DFT results

crystal, space group, system, functional, volume [Å³/atom], measured
Mo6SnPb, Pm-3, -1.5% biaxial strain in the (001) plane, PET-OMAD-S (machine-learned potential), 16, -
O3 Sr1 Zr1, No. 127, -, r²SCAN, 14, O3 Sr1 Zr1 (Pnma): volume 13.79 Å³/atom (diffraction)
Li1 Mg1, No. 187, -, SevenNet-l3i5 (machine-learned potential), 21, -
Au1 Mg1 Sr1, No. 129, -, r²SCAN, 27, -
K3 Sb2 Se6 U1, No. 12, -, r2SCAN+rVV10, 29, -
Ca1 K5 P4 Ta1, No. 9, -, r2SCAN+rVV10, 30, -
Be1 F2, No. 137, -, r2SCAN+rVV10, 9, Be1 F2 (P6222): volume 12.43 Å³/atom (diffraction)
Li2 O4 Si1 Sr1, No. 121, -, r²SCAN, 11, -
Ag2 Al1 Cu4, No. 44, -, SOGGA, 13, -
Hf4AuC2Bi, P-6m2, -, r²SCAN, 17, -
PbSiO4, Cmmm, -, PET-OMAD-S (machine-learned potential), 11, -
CsK2RbAu2P2, Pm, -, GGA-PBEsol, 30, -
CaSmNiFeO6, R3, -, r2SCAN+U, 11, -
Zr32C31, Pm-3m, -, r²SCAN, 13, -
BiPd2O4, I41/a, -, r²SCAN, 12, -
Au2 Ga2 Sn1, No. 156, -, GGA-PBEsol, 21, -